Simulation summary

Crystal	Symmetry	Case	Theory	Result	experiment
Yb<sub>3</sub>LuPd<sub>4</sub>	Im-3m, #229	-	r2SCAN	density 11.35 g/cc; energy relative to competing phases 17 meV atom⁻¹; E<sub>coh</sub> 4.20 eV per atom; total DOS at the Fermi energy 1.62 per eV per atom	-
Ti4Ni3Al5	Amm2	-	PBE	net spin moment 0.27 μB/atom	-
Bi<sub>2</sub>ScO<sub>4</sub>Cl	P4/mmm, #123	ISPIN = 1	r2SCAN	density 7.40 g/cc; E<sub>coh</sub> 4.79 eV per atom	-
AgTi(PO<sub>4</sub>)<sub>2</sub>	C2/m, #12	-	r²SCAN linear response	θ<sub>CW</sub> (linear response) -34 K	-
PaCo<sub>2</sub>Si<sub>2</sub>	I4/mmm, #139	-	PBE	formation enthalpy -0.76 eV per atom	-
LiTiP<sub>2</sub>Se<sub>6</sub>	C2, #5	-	r²SCAN+rVV10	formation enthalpy -0.68 eV per atom	-
Sn<sub>5</sub>Sb<sub>4</sub>Te<sub>3</sub>	P3m1, #156	-	rev-vdW-DF2	net spin moment 0.00 μB/atom	-
IrCu	Pmmn, #59	-	PET-OMAD-S (machine-learned potential)	average volume per atom 13.0 A^3/atom	-
Zr<sub>3</sub>InB	Pm-3m, #221	-	r2SCAN	average volume per atom 20.2 A^3/atom	-
ScSbTe3	-	sheet	PBEsol	a 4.170 Å; nearest-neighbor distance averaged over all atoms 2.914 Å; vertical distance between the top and bottom atoms 7.063 Å	-
AuCu3-type YPt<sub>3</sub>	-	-	r²SCAN+rVV10	average volume per atom 17.0 A^3/atom	volume 16.84 Å³/atom (diffraction)
Na<sub>2</sub>SnSb<sub>2</sub>	I-42d, #122	-	r²SCAN+rVV10	net spin moment 0.00 μB/atom	-
KAlF<sub>4</sub>	P-62m, #189	-	r2SCAN	density 2.87 g/cc; energy relative to competing phases 22 meV atom⁻¹; E<sub>coh</sub> 4.96 eV per atom	-
Cs3Pb2F7	Cmc21	-	r2SCAN	largest squared coupling factor of the longitudinal thickness mode 5.2 %; d<sub>33</sub>,max 30.4 pC/N; largest e<sub>33</sub> over all crystal orientations 0.49 C/m²; maximum effective transverse piezoelectric coefficient e<sub>31</sub>,f 0.57 C/m²; largest g<sub>33</sub> over all crystal orientations 225.0 mV m/N; largest ratio of the squared effective piezoelectric coefficient e<sub>31</sub>,f to the absolute permittivity 2.8 GPa	-
HoScB4	Pmmm	-	r2SCAN	r2SCAN electron-phonon resistivity at 300 K in the lowest-resistivity direction 12.57 uOhm cm; resistivity anisotropy ρ<sub>max</sub>/ρ<sub>min</sub> (r2SCAN) 1.19; r2SCAN electron-phonon resistivity at 77 K in the Ziman approximation 0.81 uOhm cm; temperature coefficient of resistivity (TCR) due to electron-phonon scattering at 300 K 0.506 % per K; τ<sub>Drude</sub> (300 K, r2SCAN) 14.1 fs; intraband plasma energy at the r2SCAN level 5.03 eV	-
BaAuF	P4/nmm, #129	-	PBE	density 7.75 g/cc; E<sub>coh</sub> 4.24 eV per atom	-